| formula | space group | case | method | volume [Å³/atom] | lab value |
|---|---|---|---|---|---|
| Gd5Sn3 | P63/mcm, No. 193 | - | r2SCAN meta-GGA | 29.7 | - |
| C | Fd-3m | +2% biaxial strain in the (001) plane | DFT (PBE) | 5.9 | unstrained C (Fd-3m): volume 5.67 Å³/atom (313 K, diffraction) |
| Cs2KS4Sb | I-42m, No. 121 | - | r²SCAN+rVV10 | 33.5 | - |
| Na3O4P | I-42m, No. 121 | - | r²SCAN+rVV10 | 13.3 | - |
| Ba3In2O5Cl2 | I4/mmm | - | r2SCAN meta-GGA | 18.9 | volume 18.64 Å³/atom (diffraction) |
| CaGe2Ni2 | I4/mmm, No. 139 | - | DFT-LDA | 15.5 | - |
| F2O2U | R-3m, No. 166 | - | r²SCAN+rVV10 | 15.3 | volume 16.03 Å³/atom (diffraction) |
| CdDy2O4 | Fd-3m, No. 227 | - | r2SCAN meta-GGA | 15.4 | - |
| moncheite (PtTe2) | - | - | DFT (PBE) | 25.7 | volume 24.43 Å³/atom (diffraction) |
| GaGeAsSe | P-3m1 | - | r²SCAN+rVV10 | 24.4 | - |
| BrClInK | P4mm, No. 99 | - | DFT (PBEsol) | 28.1 | - |
| Pt | Fm-3m, No. 225 | at a pressure of 5 GPa | DFT (PBE) | 15.4 | Pt (Fm-3m) at ambient pressure: volume 15.08 Å³/atom (diffraction) |
| ClIZr | P-6m2, No. 187 | - | vdW-DF-cx | 25.6 | - |
| ClHTi | R-3m, No. 166 | - | r²SCAN+rVV10 | 13.0 | - |
| AlGa2Te3 | C2/m, No. 12 | - | r²SCAN+rVV10 | 30.9 | - |
| Cd3Cs2KP3 | P4/nmm, No. 129 | - | r2SCAN meta-GGA | 28.6 | - |
| cubic perovskite F3RbZn | Pm-3m, No. 221 | - | DFT (PBE) | 14.6 | F3RbZn (P63/mmc): volume 14.50 Å³/atom (diffraction) |
| Ag2La2Lu3Pd2 | I4/mmm, No. 139 | - | DFT (PBEsol) | 23.0 | - |
| FeNa4O4 | P-1, No. 2 | - | DFT (PBE) | 13.7 | volume 13.48 Å³/atom (diffraction) |
| zinc-blende BeSe | - | uniaxial [111] strain of +0.75% | DFT (PBEsol) | 17.0 | - |
| As6CoFe4Ni | P21/m, No. 11 | - | r2SCAN meta-GGA | 13.9 | - |
| breithauptite (NiSb) | - | at a pressure of 15 GPa | DFT (PBEsol) | 15.3 | NiSb (P63/mmc) at ambient pressure: volume 17.22 Å³/atom (diffraction) |
| K2Se4Si | C2/m, No. 12 | - | r²SCAN+rVV10 | 29.9 | - |
| HgMgBi | P4/nmm | - | MS2 | 24.8 | - |
| AgMgSb | I-4c2, No. 120 | - | r2SCAN meta-GGA | 22.4 | volume 22.27 Å³/atom (diffraction) |
| O7Ti4 | C2/m, No. 12 | - | r²SCAN+U | 11.2 | O7Ti4 (P-1): volume 10.57 Å³/atom (diffraction) |
| LiMoAlSi | F-43m | - | r2SCAN meta-GGA | 13.8 | - |
| Li3ZnGa2 | I41/amd | - | r2SCAN meta-GGA | 14.3 | - |
| MgSe3Si | P42/mnm, No. 136 | - | r²SCAN+rVV10 | 27.4 | - |
| Cl6TcV | P-31m, No. 162 | - | r²SCAN+U | 26.0 | - |
| TiWMoC2 | R3m | - | DFT (PBEsol) | 11.4 | - |
| F6LaNi | P-1, No. 2 | - | r²SCAN+U | 11.7 | - |